Simulation summary

1. Bi2Se3 (P63cm): r2SCAN+rVV10 formation enthalpy -0.34 eV/atom; vs measured: Bi2Se3 (R-3m): formation enthalpy = -33.5 kcal/mol (298 K, high-temperature calorimetry)
2. trigonal Li3TbBi2 (P-3m1): r2SCAN meta-GGA formation enthalpy -0.82 eV/atom
3. rhombohedral Ca2ScAsO6 (R-3): r2SCAN meta-GGA average volume per atom 11.2 Å3/atom
4. alpha-germanium, +0.75% equibiaxial strain in (001): LAK energy difference ΔE with respect to the unstrained lattice 1.114 meV/atom, avg. in-plane stress (+ = tension) 0.939 GPa
5. orthorhombic ordered W0.75Mo0.25Se2 (Imm2), +0.5% equibiaxial strain in (001): CHGNet 0.3.0+D3(BJ) (machine-learned potential) energy difference ΔE with respect to the unstrained lattice 0.295 meV/atom, avg. in-plane stress (+ = tension) 0.504 GPa
6. tetragonal TbSF (P4/nmm): DFT (PBE) B_0 106 GPa
7. tetragonal Li3ScBi2 (I-42d): r2SCAN+rVV10 average volume per atom 25.4 Å3/atom
8. InGaN2 (P-4m2), +2.4% uniaxial strain along [001]: DFT (PBE) calculated E_g (direct) 0.295 eV; vs measured: In0.5Ga0.5N (alloy, wurtzite, P63mc): band gap = 1.75 eV (film, 295 K, optical absorption)
9. tetragonal KNi2Se2(101) (I4/mmm), 3.7-Å-thick slab: DFT-LDA WF 4.25 eV
10. rhombohedral LuAgSe2 (R-3m): r2SCAN meta-GGA average electron effective mass 0.85 m_0
11. Ga2PSb (P3m1): PET-OMAD-S (machine-learned potential) average volume per atom 24.1 Å3/atom
12. cubic NiWMoAl (F-43m): r2SCAN meta-GGA B_0 220 GPa
13. trigonal ordered Mg0.5Zn0.5S (P3m1): revPBE (remark: without LO-TO splitting) highest Γ-point phonon frequency 347 1/cm
14. Ra2MoO5 (Pna21): r2SCAN meta-GGA volumetric mass density 7.84 g/cm3, energy relative to competing phases -31 meV/atom, cohesive energy 5.58 eV/atom
15. orthorhombic aluminum vanadate (Cmcm): HSE06 hybrid DFT calculated energy band gap 4.75 eV
16. monoclinic CoNi8In7 (Cm): r2SCAN meta-GGA average volume per atom 15.9 Å3/atom
17. monoclinic WVGeSi3 (Cm): optB88-vdW average volume per atom 14.0 Å3/atom
18. rhombohedral Nb4Ru3 (R-3): DFT (PBE) volumetric mass density 9.89 g/cm3, cohesive energy 7.10 eV/atom, electronic DOS g(E_F) 1.18 per eV per atom
19. antifluorite Rb2S (Fm-3m), -1.6% biaxial strain in the (001) plane: DFT (PBE) average electron effective mass 0.34 m_0
20. KAuF4 (I4/mcm): r2SCAN meta-GGA volumetric mass density 5.07 g/cm3, energy relative to competing phases -109 meV/atom, cohesive energy 3.26 eV/atom; vs measured: density = 5.07 g/cm³ (KBrF4 type, powder, X-ray density)
21. monoclinic SnGe2Si3N8 (Pm), 10 GPa: r2SCAN meta-GGA lowest zone-center optical phonon frequency (negative if imaginary) 78.16 1/cm, mean clamped-ion dielectric constant 4.584, isotropically averaged refractive index n(λ → ∞) 2.141
22. WC-type vanadium nitride: DFT (PBEsol) density of electronic states g(E) within roughly 0.2 eV on either side of the Fermi level 0.152 states/eV per atom, mean carrier speed at the Fermi energy 2.536 10⁵ m/s, Voigt–Reuss–Hill shear modulus 281.8 GPa, E_VRH 671.8 GPa, elastic stiffness constant C11 672.5 GPa, elastic stiffness constant C12 207.1 GPa; vs measured: VN (Fm-3m): shear modulus = 159 GPa (isotropic average); VN (cubic, Fm-3m): Young's modulus = 380 GPa (298 K)
23. CaGeTe2 (Fd-3m): r2SCAN+rVV10 electron DOS mass 1.98 m_0, m*_e along the lightest axis 0.44 m_0, largest principal value of the conduction-band effective mass tensor 0.44 m_0, vertical energy gap from the conduction band edge to the next band up 0.23 eV, DOS effective mass m_d* for holes 5.22 m_0, smallest principal effective mass of holes 0.82 m_0
24. Mg6PtO8 (Fm-3m): r2SCAN+rVV10 average volume per atom 10.0 Å3/atom